First-principles data

At the HSE06 level, a neutral Al interstitial in AlTi<sub>2</sub>N [R3m, no. 160] (28-atom supercell) (remark: doubtful: the cell, or its vacuum, may be too small for this result) shows a N(E) within ~0.4 eV of E<sub>F</sub> of 0.280 states/eV per atom.
According to r2SCAN, Rh<sub>5</sub>MnMg<sub>6</sub> [Cmmm, no. 65] has a highest spin moment in any atom-centred sphere of 4.09 μ_B.
According to r²SCAN+rVV10, C24H34Cl2N4NiO4P2S4 [P-1] has an E<sub>hull</sub> of 208 meV atom⁻¹, an E<sub>coh</sub> of 4.54 eV/atom and a calculated density of 1.57 g/cc.
At the RS-DDH level, InLiMg<sub>2</sub>Se<sub>4</sub> [Cm, no. 8] shows a calculated band gap E<sub>g</sub> of 2.72 eV.
According to GFN1-xTB (tight binding), Si3Ge7 [R3m] (-1% biaxial strain in the (0001) plane) has an E<sub>strained</sub> − E<sub>unstrained</sub> of 2.313 meV atom⁻¹ and a mean in-plane stress σ<sub>∥</sub> (positive = tensile) of -1.584 GPa.
According to r²SCAN + spin-orbit coupling, Mn<sub>2</sub>LaGeP [I4mm, no. 107] has a magnetic anisotropy energy density of 0.98 MJ/m³ and a MAE of 0.29 meV per magnetic atom.
According to HSE06, N incorporated on the Se sublattice in InBa<sub>3</sub>Se<sub>4</sub>Br [I4/mcm, no. 140] (remark: further charges may be stable) has a (+3/+2) level relative to the valence band maximum of 0.56 eV, a (+3/+2) level's depth below the conduction band minimum of 2.58 eV, a (+2/+1) level relative to the valence band maximum of 0.61 eV, a (+2/+1) level's depth below the conduction band minimum of 2.54 eV, a (+1/−1) level relative to the valence band maximum of 1.34 eV and a (+1/−1) level's depth below the conduction band minimum of 1.81 eV.
According to HSE06, LuLiCl<sub>4</sub> [P2/c, no. 13] has a calculated band gap E<sub>g</sub> of 6.16 eV.
At the r2SCAN level, Al<sub>3</sub>Pt<sub>4</sub>Hf [R-3m, no. 166] shows a wavelength of the dip in reflectivity of 400 nm and a reflectivity at the dip of 37 %.
At the r2SCAN level, NaLuS<sub>2</sub> (sodium lutetium sulfide) [R-3m, no. 166] shows an elongation of the Wulff shape of 1, a flatness of the crystal's equilibrium form of 1.11, a surface area fraction of the dominant form on the equilibrium crystal shape of 84.5 %, a weighted surface energy of the Wulff shape of 0.54 J/m² and a sphericity of the equilibrium crystal shape of 0.84.
According to r2SCAN, RhEuNaH<sub>6</sub> [F-43m, no. 216] has a local magnetic moment on Eu of 6.72 μ_B.
According to r2SCAN, AlSmSrO<sub>4</sub> [I4mm, no. 107] (remark: 4f levels left out) has an E<sub>hull</sub> of 8 meV atom⁻¹ and a calculated density of 6.44 g/cc.
At the r2SCAN level, β-osmium tetraphosphide shows an a of 4.735 Å, a length of lattice vector b of 7.175 Å and a cell parameter along the c axis of 7.568 Å.
At the r²SCAN+U shifted to the HSE06 gap level, Ba3YMo2O9 [C2/m] shows a static refractive index n(0) of 2.32, a high-frequency dielectric constant of 5.37, an index of refraction at 589 nm of 2.28, a long-wavelength birefringence of 0.268, a birefringence (λ = 589 nm) of 0.421 and a lowest photon energy with direct absorption coefficient α<sub>dir</sub> ≥ 1 μm⁻¹ of 1.62 eV.
At the B3LYP level, antifluorite dilithium telluride shows a calculated E<sub>g</sub> (direct) of 4.46 eV.
At the r2SCAN level, AlCuSrSe<sub>3</sub> [P2<sub>1</sub>/m, no. 11] (remark: without LO-TO splitting) shows a highest-frequency Γ mode without LO–TO splitting of 321 cm-1.
At the HSE06 level, RbAg2Br4 [P42/mmc] shows a calculated band gap E<sub>g</sub> of 0.00 eV.
At the r²SCAN+rVV10 level, SnFrSbTe<sub>3</sub> [P2<sub>1</sub>/m, no. 11] shows a principal component of the electric field gradient at the francium site of -13.2 ×10²¹ V/m², an electric field gradient asymmetry η at the francium nucleus of 0.90, a principal component of the electric field gradient at the tin site of -9.89 ×10²¹ V/m², an electric field gradient asymmetry η at the tin nucleus of 0.06, a principal component of the electric field gradient at the antimony site of -2.23 ×10²¹ V/m² and an electric field gradient asymmetry η at the antimony nucleus of 0.65.
According to r2SCAN, Fe2RhPt4Cu [P4mm] has a product of resistivity and electron mean free path along the least favourable axis of 21.1 ×10⁻¹⁶ Ω m² and a transport spin polarization of 39 %.
At the r²SCAN + spin-orbit coupling level, chalcopyrite copper gallium ditelluride (remark: The undoped crystal's own electrons and holes change the coefficient by 10 μV/K or more up to 10¹⁹ per cm³ at 900 K, and the second set's often at heavier doping and lower temperature too. Those values hang on the gap, and on giving electrons and holes the same relaxation time. r2SCAN usually makes a gap too narrow. HSE06 gives these bands a gap of 1.18 eV) shows a thermoelectric power of the undoped crystal at 600 K of -258 uV/K and a thermoelectric power of the undoped crystal at 900 K of -152 uV/K.
At the r²SCAN+SOC level, Be2Zn2TeS3 [Pm] (remark: doubtful) shows a hole effective mass (harmonic mean over directions) of 0.389 mₑ.
At the r²SCAN+U level, K<sub>2</sub>Fe(SO<sub>4</sub>)<sub>2</sub>·6H<sub>2</sub>O Tutton salt shows a volume of 10.6 Å^3/atom. In the lab, it shows a volume of 10.75 Å³/atom (diffraction).
At the r2SCAN level, Sc4Al3Sn [Pmm2] shows a free-carrier plasma frequency of 3.01 eV, an rms band velocity at the Fermi level of 3.04 ×10⁵ m/s, a resistivity–mean free path product (ρλ) of 17.5 ×10⁻¹⁶ Ω m², a lowest plasma frequency ω<sub>p</sub> of 2.37 eV, a maximum plasma frequency of 3.82 eV and a resistivity scaling figure of merit ρλ for the best axis of 11.0 ×10⁻¹⁶ Ω m².
According to PBEsol, NiCu2Si [I4/mmm] has a wavenumber of the lowest-lying optical phonon at the Brillouin zone centre (negative if imaginary) of 146.0 cm-1.
According to r2SCAN, PtDySi [Pnma, no. 62] has an average interband ε₂ between 800 and 2500 nm of 22.
According to r2SCAN, MgAg<sub>7</sub>F<sub>12</sub> [R-3, no. 148] has a paramagnetic Curie–Weiss temperature of 148 K.
At the PBE0 level, Zn<sub>4</sub>Cd<sub>2</sub>Mg<sub>6</sub>Te<sub>3</sub>S<sub>9</sub> [Pm, no. 6] shows a strong optical absorption onset E<sub>onset</sub> at 10 μm⁻¹ of 4.429 eV, a R(589 nm) of 15.92 %, an index of refraction at 589 nm of 2.328, an absorption index k at 589 nm of 0.001, an index of refraction at 193 nm of 3.123 and an absorption index k at 193 nm of 1.386.
At the SevenNet-l3i5 (machine-learned potential) level, AuAg<sub>3</sub>Pd<sub>2</sub>Cr<sub>2</sub> [Fmmm, no. 69] (remark: doubtful: it relaxed to a cell whose proportions differ from the given one's by over 8%) shows a volume of 16.8 Å^3/atom.
According to HSE06 + spin-orbit coupling, BiIrP [P2<sub>1</sub>/c, no. 14] has a n<sub>i</sub> at 300 K of 5.2e+15 per cm³, a n<sub>i</sub> at 600 K of 1e+18 per cm³ and a n<sub>i</sub> at 900 K of 8.5e+18 per cm³.
At the HSE06+D3 level, Mg2EuSb2 [P-3m1] shows a calculated band gap E<sub>g</sub> of 0.97 eV.
At the r2SCAN level, ordered Ta<sub>1.25</sub>Nb<sub>0.75</sub>O<sub>3</sub> [R-3, no. 148] (temperature: 300, grain: 50) shows a c-axis lattice thermal conductivity at 300 K from the Boltzmann transport equation with r2SCAN of 10.87 W/m-K and a fraction of bulk lattice thermal conductivity retained at a grain size of 50 nm at 300 K (r2SCAN) of 30 %.
According to r2SCAN, ZnCdHgF<sub>6</sub> [P-31c, no. 163] has a number of 5d electrons per mercury atom in filled states of 9.9, a centroid of the occupied Hg 5d PDOS (E<sub>VBM</sub> = 0) of -3.58 eV, a number of 4d electrons per cadmium atom in filled states of 10, a centroid of the occupied Cd 4d PDOS (E<sub>VBM</sub> = 0) of -5.15 eV, a number of 3d electrons per zinc atom in filled states of 10 and a centroid of the occupied Zn 3d PDOS (E<sub>VBM</sub> = 0) of -2.72 eV.